* C14H8Cl2N2O4 (space group #2): r2SCAN+rVV10 energy above the convex hull 333 meV atom⁻¹, cohesive energy Ec 5.23 eV atom⁻¹, ρ 1.78 g/cm3
* Ce2Co7B3 (space group P6/mmm): r2SCAN average partial charge on cerium by Bader partitioning 1.32 e, average partial charge on cobalt by Bader partitioning -0.18 e, average partial charge on boron by Bader partitioning -0.47 e
* scandium oxysulfide (space group #194): r2SCAN B0 151 GPa
* W3Ta (space group #71), -1% (001) biaxial strain: PBEsol min. optical phonon freq. at Γ (imag. as negative) 142.9 cm^-1
* In6Pt3Ca (space group #11): r2SCAN DOS at EF 0.37 per eV per atom
* RbCl (space group Pm-3m): r2SCAN+rVV10 shear modulus G 14.3 GPa, elastic modulus (E) 35.6 GPa, lateral contraction ratio ν 0.25, ρ 3.42 g/cm3, bulk modulus under hydrostatic loading 23.4 GPa, universal anisotropy factor AU 0.26; vs measured: bulk modulus = 19.9 GPa (extrapolated to zero pressure, where this structure is unstable, at 300 K, by x-ray diffraction under compression, on a polycrystal); RbCl (Fm-3m): Young's modulus = 19 GPa (polycrystal, 298 K); RbCl (cubic, Fm-3m): shear modulus = 7.5 GPa (293 K, polycrystal average from single-crystal data), Poisson's ratio = 0.29 (293 K, polycrystalline average calculated from single-crystal elastic data), density = 2.8 g/cm³ (given as specific gravity)
* VPtO4 (space group #65): r2SCAN+U B0 265 GPa
* Ga3Y2La3O12 (space group #230): r2SCAN energy above the convex hull 0.0 meV atom⁻¹, cohesive energy Ec 6.34 eV atom⁻¹, ρ 5.85 g/cm3
* GaBe2CuTe4 (space group #121), temperature: 300, mass of: Be, mass: 65.4: Boltzmann equation in r2SCAN+rVV10, with Be's mass set to 65.4 relative coherence contribution to the lattice thermal conductivity at 300 K (BTE, r2SCAN, one element's mass changed) 0.60 %, four-phonon scattering fraction for heat-carrying modes at 300 K from the Boltzmann transport equation with r2SCAN and an altered atomic mass for one element 11.7 %, κ-weighted median phonon MFP at 300 K with mass substitution on one element (Boltzmann transport, r2SCAN meta-GGA) 118.7 nm, lattice thermal conductivity along the a axis at 300 K from the Boltzmann transport equation in r2SCAN with the atomic mass of one element changed 18.05 W/m-K, phonon thermal conductivity along the b axis at T = 300 K from r²SCAN Boltzmann transport calculations with the mass of one atomic species modified 18.05 W/m-K, κL along c at 300 K (r2SCAN BTE, mass of one atomic species changed) 15.86 W/m-K
* Ca2MgBiSb (space group Cmc21): r2SCAN+rVV10 me* 0.32 m_0
* SrRuH8 (space group I4mm): r2SCAN, harmonic minimum optical phonon frequency at q = 0 (r2SCAN, imaginary given as negative) -89 cm^-1, ω_max(Γ) (r2SCAN, no LO-TO splitting) 2077 cm^-1, lowest cell-doubling phonon frequency (r2SCAN, negative if imaginary) -167 cm^-1, frequency of the leading phonon instability in r²SCAN (negative, 0 if no mode is unstable) -167 cm^-1, highest frequency in the r²SCAN phonon dispersion 2078 cm^-1
* (1 0 0)-oriented Ti3MgLa2Ca2O12 surface (space group #1): r2SCAN surface energy σ 1.27 J/m^2
* NiPtB2O6 (space group #148), for T = 300 K: r2SCAN+U third-order force as a percentage of the second-order force for classical thermal displacements 12, percentage contribution of four-phonon processes to the scattering of heat-carrying phonons 3, percentage of lattice thermal conductivity from wave-like tunnelling 1
* InRh2Ta2Sb (space group #122): r2SCAN formation energy from the elements -0.47 eV atom⁻¹
* AlGaScN3 (space group #156), -0.5% [1-100] uniaxial strain: PBEsol (remark: without LO-TO splitting) highest phonon wavenumber at q = 0 (without LO–TO splitting) 704 cm^-1
* BeO(10-10) grown on SrBi2Ta2O9(110): r2SCAN+rVV10 ideal work of separation 0.899 J/m^2, shortest nearest-neighbor distance across the interface 1.60 angstrom, dipole-induced potential shift at the interface 0.602 eV
* Hf2NbZn (space group P4/mmm): r2SCAN electronic density of states N(EF) with SO coupling 0.61 per eV per atom, cohesive energy including spin-orbit coupling 5.03 eV atom⁻¹
* AgPbC2O6 (space group #15): r2SCAN effective mass of electrons along the crystallographic b axis 0.75 m_0, electron effective mass me* at 2° from a 7.6 m_0
* Pb3Pt2PdLa3 (space group #189): r2SCAN plasma frequency 2.66 eV, root-mean-square Fermi velocity 3.97 ×10⁵ m/s, electrical resistivity times electron MFP 29.1 ×10⁻¹⁶ Ω m², plasma frequency along the direction where it is lowest 2.29 eV, largest principal plasma frequency 3.27 eV, product of resistivity and electron mean free path along the most favourable axis 19.0 ×10⁻¹⁶ Ω m²
* Zn3Hg2S2Te3 (space group #44): r2SCAN+SOC calculated band gap Eg 0.17 eV
* MgTiIrGa (space group F-43m), at 600 K: r2SCAN upper cut-off frequency enclosing 50% of the integrated spectral thermal conductivity κ(ω) for 100 nm grains 79 cm^-1, upper cut-off frequency enclosing 90% of the integrated spectral thermal conductivity κ(ω) for 100 nm grains 166 cm^-1
* Zr2GdLaO7 (space group #74): r2SCAN shifted to the HSE06 gap energy at which direct absorption first reaches 1 per micrometre 5.57 eV, calculated offset of the absorption onset above the band gap 0.48 eV, energy at which direct absorption first reaches 10 per micrometre 6.15 eV, linear absorption coefficient (direct transitions, 589 nm) 0.00 per μm, ideal PCE at 0.5 μm absorber thickness (direct transitions only) 0.0 %
* Ti3WN4 (space group Pm-3m): r2SCAN electronic density of states N(EF) with SO coupling 0.49 per eV per atom, cohesive energy including spin-orbit coupling 6.52 eV atom⁻¹
* NpBa2Se4 (space group #55): r2SCAN+rVV10 volume per atom 32.8 Å³ per atom